Ti3InN (R-3m); PBEsol+DMFT; electronic specific heat coefficient: 14.320 mJ/(mol K²)
TiO (P-62m); PBEsol+DMFT; electronic specific heat coefficient: 0.526 mJ/(mol K²)
Pd2Sn4Sb (R-3m), (0001) surface, 9.5 Å film; PBEsol+DMFT (remark: doubtful: the k-mesh, or the interpolation on it, may be too coarse); electronic specific heat coefficient: 10.206 mJ/(mol K²)
Ru; PBEsol+DMFT; electronic specific heat coefficient: 2.201 mJ/(mol K²) [experiment: Sommerfeld coefficient = 2.95 mJ/(mol K²) (from 1.5 to 4 K, from the heat capacity)]
ScTa$_{4}$Fe$_{5}$ intermetallic (No. 123); PBEsol+DMFT; electronic specific heat coefficient: 57.84 mJ/(mol K²)
Pd$_{5}$SiAs (No. 123); PBEsol+DMFT; electronic specific heat coefficient: 6.839 mJ/(mol K²)
VFe3 (Pm-3m), -0.5% uniaxial strain along [111]; PBEsol+DMFT; electronic specific heat coefficient: 51.72 mJ/(mol K²)
Mn$_{3}$Mo intermetallic (No. 71); PBEsol+DMFT; electronic specific heat coefficient: 56.12 mJ/(mol K²)